* LiTlHPO3 (C2, monoclinic): r²SCAN+rVV10 volume 13.5 Å3/atom [experimental value: volume 13.84 Å³/atom (diffraction)]